At the PET-OMAD-S (machine-learned potential) level, Sc2GaN3 (space group I4/mmm) shows a lowest optical phonon at the zone centre (negative if imaginary) of 84.29 cm⁻¹, a mean linear thermal expansion coefficient at 300 K of 11.46 10⁻⁶/K, a thermal expansion coefficient across the c axis at 300 K of 14.21 10⁻⁶/K, a thermal expansion coefficient along the c axis at 300 K of 5.947 10⁻⁶/K, a mean Grüneisen parameter at 300 K of 2.329 and a heat capacity at constant pressure at 300 K of 118.56 J/(mol K). At the DFT (PBEsol) level, HgZnS2 (space group R3m) shows a lowest optical phonon at the zone centre (negative if imaginary) of 38.05 cm⁻¹, a mean linear thermal expansion coefficient at 300 K of 5.150 10⁻⁶/K, a mean Grüneisen parameter at 300 K of 0.595, a heat capacity at constant pressure at 300 K of 92.48 J/(mol K) and an entropy at 298.15 K of 146.12 J/(mol K). According to DFT (PBEsol), half-Heusler MgNiSb (space group F-43m) has a lowest optical phonon at the zone centre (negative if imaginary) of 178.0 cm⁻¹, a mean linear thermal expansion coefficient at 300 K of 13.16 10⁻⁶/K, a mean Grüneisen parameter at 300 K of 1.697, a heat capacity at constant pressure at 300 K of 72.30 J/(mol K) and an entropy at 298.15 K of 95.04 J/(mol K). At the DFT (PBEsol) level, CaGa (space group Cmcm) shows a lowest optical phonon at the zone centre (negative if imaginary) of 110.2 cm⁻¹, a mean linear thermal expansion coefficient at 300 K of 14.75 10⁻⁶/K, a mean Grüneisen parameter at 300 K of 1.039, a heat capacity at constant pressure at 300 K of 49.32 J/(mol K) and an entropy at 298.15 K of 77.86 J/(mol K). At the PET-OMAD-S (machine-learned potential) level, defect chalcopyrite CdIn2Te4 shows a lowest optical phonon at the zone centre (negative if imaginary) of 45.65 cm⁻¹, a mean linear thermal expansion coefficient at 300 K of 12.21 10⁻⁶/K, a mean Grüneisen parameter at 300 K of 0.797, a heat capacity at constant pressure at 300 K of 171.78 J/(mol K) and an entropy at 298.15 K of 330.54 J/(mol K). According to PET-OMAD-S (machine-learned potential), α-Mg3Bi2 (space group P-3m1) has a lowest optical phonon at the zone centre (negative if imaginary) of 55.29 cm⁻¹, a mean linear thermal expansion coefficient at 300 K of 16.10 10⁻⁶/K, a thermal expansion coefficient across the c axis at 300 K of 6.271 10⁻⁶/K, a thermal expansion coefficient along the c axis at 300 K of 35.75 10⁻⁶/K, a mean Grüneisen parameter at 300 K of 1.298 and a heat capacity at constant pressure at 300 K of 122.00 J/(mol K). At the DFT (PBEsol) level, L12 TiIr3 (space group Pm-3m) shows a lowest optical phonon at the zone centre (negative if imaginary) of 133.4 cm⁻¹, a mean linear thermal expansion coefficient at 300 K of 6.525 10⁻⁶/K, a mean Grüneisen parameter at 300 K of 2.271, a heat capacity at constant pressure at 300 K of 97.32 J/(mol K) and an entropy at 298.15 K of 130.24 J/(mol K). According to DFT (PBEsol), RhNiAl2 (space group P4/mmm) has a lowest optical phonon at the zone centre (negative if imaginary) of 154.4 cm⁻¹, a mean linear thermal expansion coefficient at 300 K of 10.33 10⁻⁶/K, a mean Grüneisen parameter at 300 K of 1.968, a heat capacity at constant pressure at 300 K of 91.84 J/(mol K) and an entropy at 298.15 K of 103.20 J/(mol K). At the DFT (PBEsol) level, cristobalite-type BAsO4 shows a lowest optical phonon at the zone centre (negative if imaginary) of 203.3 cm⁻¹, a mean linear thermal expansion coefficient at 300 K of 6.332 10⁻⁶/K, a mean Grüneisen parameter at 300 K of 0.442, a heat capacity at constant pressure at 300 K of 89.94 J/(mol K) and an entropy at 298.15 K of 81.54 J/(mol K). At the PET-OMAD-S (machine-learned potential) level, Al2BSb3 (space group P3m1) shows a lowest optical phonon at the zone centre (negative if imaginary) of 43.85 cm⁻¹, a mean linear thermal expansion coefficient at 300 K of 4.115 10⁻⁶/K, a mean Grüneisen parameter at 300 K of 0.507, a heat capacity at constant pressure at 300 K of 132.06 J/(mol K) and an entropy at 298.15 K of 181.08 J/(mol K). At the DFT (PBEsol) level, L10 AuCu (space group P4/mmm) shows a lowest optical phonon at the zone centre (negative if imaginary) of 158.6 cm⁻¹, a mean linear thermal expansion coefficient at 300 K of 14.14 10⁻⁶/K, a mean Grüneisen parameter at 300 K of 2.599, a heat capacity at constant pressure at 300 K of 50.14 J/(mol K) and an entropy at 298.15 K of 80.02 J/(mol K). Experiment gives AuCu (phase not stated) a standard entropy of 19.1 cal/(mol K) (298.15 K). Experiment gives Cu0.5Au0.5 (alloy, Fm-3m) a heat capacity of 24.66 J/(mol K) (298.15 K, isothermal calorimetry). Experiment gives AuCu (ordered, face-centred tetragonal, P4/mmm) a linear thermal expansion coefficient of 13.3 10⁻⁶/K (293 K). According to DFT (PBEsol), BaAuSb (space group P63/mmc) has a lowest optical phonon at the zone centre (negative if imaginary) of 46.36 cm⁻¹, a mean linear thermal expansion coefficient at 300 K of 14.49 10⁻⁶/K, a thermal expansion coefficient across the c axis at 300 K of 11.87 10⁻⁶/K, a thermal expansion coefficient along the c axis at 300 K of 19.74 10⁻⁶/K, a mean Grüneisen parameter at 300 K of 1.526 and a heat capacity at constant pressure at 300 K of 75.03 J/(mol K). At the DFT (PBEsol) level, CaWO4 (space group I41/amd) shows a lowest optical phonon at the zone centre (negative if imaginary) of 68.21 cm⁻¹, a mean linear thermal expansion coefficient at 300 K of 7.698 10⁻⁶/K, a mean Grüneisen parameter at 300 K of 0.858, a heat capacity at constant pressure at 300 K of 115.62 J/(mol K) and an entropy at 298.15 K of 143.16 J/(mol K). In experiments on CaWO4 (I41/a), the heat capacity is 113.23 J/(mol K) (298 K) and the standard entropy is 126.4 J/(mol K) (298.15 K, evaluated compilation). In experiments on CaWO4 (scheelite, I41/a), the linear thermal expansion coefficient is 14.1 10⁻⁶/K (polycrystal, 298 to 1123 K, dilatometry). In experiments on CaWO4 (tetragonal, I41/a), the Grüneisen parameter is 1.177 (293 K, Hill average of measured adiabatic single-crystal elastic constants). According to PET-OMAD-S (machine-learned potential), D022 NbAl3 has a lowest optical phonon at the zone centre (negative if imaginary) of 176.9 cm⁻¹, a mean linear thermal expansion coefficient at 300 K of 15.21 10⁻⁶/K, a thermal expansion coefficient across the c axis at 300 K of 13.23 10⁻⁶/K, a thermal expansion coefficient along the c axis at 300 K of 19.16 10⁻⁶/K, a mean Grüneisen parameter at 300 K of 2.227 and a heat capacity at constant pressure at 300 K of 91.12 J/(mol K). At the DFT (PBEsol) level, AlB2-type YB2 shows a lowest optical phonon at the zone centre (negative if imaginary) of 356.8 cm⁻¹, a mean linear thermal expansion coefficient at 300 K of 5.930 10⁻⁶/K, a thermal expansion coefficient across the c axis at 300 K of 5.224 10⁻⁶/K, a thermal expansion coefficient along the c axis at 300 K of 7.340 10⁻⁶/K, a mean Grüneisen parameter at 300 K of 1.208 and a heat capacity at constant pressure at 300 K of 54.78 J/(mol K). Experimentally, it has a linear thermal expansion coefficient of 8.5 10⁻⁶/K (along c, 300 to 900 K), a linear thermal expansion coefficient of 9.4 10⁻⁶/K (in the basal plane, 300 to 900 K) and a linear thermal expansion coefficient of 8.5 10⁻⁶/K (AlB2 type, along c, 293 to 873 K). According to DFT (PBEsol), SiTiN2 (space group R-3m) has a lowest optical phonon at the zone centre (negative if imaginary) of 277.3 cm⁻¹, a mean linear thermal expansion coefficient at 300 K of 6.049 10⁻⁶/K, a thermal expansion coefficient across the c axis at 300 K of 6.784 10⁻⁶/K, a thermal expansion coefficient along the c axis at 300 K of 4.579 10⁻⁶/K, a mean Grüneisen parameter at 300 K of 1.610 and a heat capacity at constant pressure at 300 K of 66.60 J/(mol K).